Within r2SCAN, NbSiB [Cmcm] is found to have an intrinsic resistivity at 300 K of 9.6 μΩ-cm.

SbCl3O2 [C2/c] was studied in r²SCAN+D4, where its density ρ equals 2.83 g/cc and its signed distance to the hull of all other phases (positive above) equals 346 meV atom⁻¹.

Within r2SCAN, Pt (at 10 gigapascals) is found to have an intrinsic resistivity at 300 K of 8.4 μΩ-cm. Experimentally, Pt (Fm-3m) at ambient pressure has a resistivity of 11 μΩ cm (bulk).

GaSc2N3 [I4/mmm] was studied in GLLB-SC, where its computed smallest valence-to-conduction band gap at the same k-point equals 2.009 eV.

Ti2MgCaO6 [P4_2mc] was studied in r2SCAN, where its formation energy equals -3.31 eV atom⁻¹.

Within PET-OMAD-S (machine-learned potential), Ga4Sb3P [P-43m] is found to have a modulus of rigidity (Hill average) of 29.93 GPa, a polycrystalline Young's modulus (Hill) of 75.83 GPa, a highest zone-center phonon frequency of the computed cell of 305.5 cm-1, a GaSb–GaP mixing energy (F-43m endmembers as reference) of 39.17 meV atom⁻¹, a Poisson's ratio νH in the Hill approximation of 0.267 and a HV (empirical estimate) of 4.519 GPa.

ZrTa2C3 [P-3m1] was studied in r2SCAN, where its volume equals 11.7 Å³/atom.

CuMn3BaAs3 [Cmmm] (transition: Néel) was studied in r²SCAN fit to orders, where its Curie-Weiss temperature from energy mapping equals -1987 K.

CdZnCl4 [I-4] was studied in r2SCAN, where its volume equals 28.2 Å³/atom.

Within PBE, IrLaSi3 [I4mm] (ε_biax = -2% in the (001) plane) is found to have a D(E) averaged from about 0.2 eV below to about 0.2 eV above EF of 0.314 states/eV per atom, an E_strain of 10.41 meV atom⁻¹ and a mean in-plane stress σ∥ (positive = tensile) of -4.676 GPa.

Within Tersoff (force field), ZnO (at 8 gigapascals) is found to have a volume of 11.2 Å³/atom. Measurements on ZnO (P63mc) at ambient pressure find a volume of 11.90 Å³/atom (293 K, diffraction).

Within PBEsol, Pd2CaGe2 [I4/mmm] (remark: without LO-TO splitting) is found to have a maximum zone-center phonon frequency (no LO-TO splitting) of 235 cm-1.

Within r2SCAN, Ga6Fe6Sc [Immm] is found to have a density ρ of 7.37 g/cc and a cohesive energy (E_coh) of 4.05 eV atom⁻¹.

Within r2SCAN, CoNaSe2 [P-3m1] is found to have a density ρ of 5.30 g/cc, a signed distance to the hull of all other phases (positive above) of -8 meV atom⁻¹ and a cohesive energy (E_coh) of 3.42 eV atom⁻¹.

rock-salt MgSe (uniaxially strained by +3% along [110]) was studied in GW (G0W0 from PBEsol), where its computed Eg equals 2.54 eV. As measured, unstrained MgSe (zinc blende, F-43m) has a band gap of 4.05 eV (300 K).

rock-salt CsCl (001) (3.4-Å-thick slab) was studied in PBEsol+D3(BJ), where its surface ionisation energy equals 5.67 eV. In experiments on CsCl (Pm-3m), the surface ionisation energy is 7.71 eV (photoelectric threshold).

Ga3Co2U3 [Cmcm] was studied in r2SCAN, where its density ρ equals 11.35 g/cc, its signed distance to the hull of all other phases (positive above) equals 164 meV atom⁻¹, its cohesive energy (E_coh) equals 4.45 eV atom⁻¹ and its N(EF) equals 1.07 per eV per atom.

chalcopyrite ZnSnAs2 [I-42d] was studied in a calculation of effective masses (r²SCAN on HSE06's structure, without spin-orbit coupling), where its smallest principal effective mass of holes equals 0.38 m_0, its hole effective mass in the heaviest direction equals 0.38 m_0, its energy separation to the next band at the valence band maximum equals 0.02 eV, its minimum interband spacing to the next-higher band over near-edge electron states equals 1.14 eV, its smallest energy separation to the next band among states near the valence band maximum equals 0.00 eV and its splitting between the spin-up and spin-down conduction band minima equals 0.00 eV. When it is measured, the hole mass is 0.35 m_e.

Hg2TaOF5 [Amm2] was studied in r²SCAN+D4, where its net magnetic moment μ equals 0.00 μ_B/atom.

PdSmKO3 [C2/m] was studied in the Hubbard-I limit (on PBEsol, with multiplets scaled to measurement), where its valency of the f-element ion within the Hubbard-I approximation equals 3 and its energy to transfer an electron from the valence band to the f shell (Hubbard-I) equals 3.4 eV.

LiNbO2 [P63/mmc] (at 16 GPa) was studied in PBEsol, where its me* equals 1.55 m_0.

Within r²SCAN+rVV10, Th2Pd2Se [I4/mmm] is found to have a volume of 23.0 Å³/atom.

Within r²SCAN+rVV10, Mo2ScTlO8 [P-3m1] is found to have a density ρ of 4.46 g/cc and a cohesive energy (E_coh) of 5.84 eV atom⁻¹.

Within r2SCAN, Au2Ra3 [C2/m] is found to have a formation energy of -0.57 eV atom⁻¹.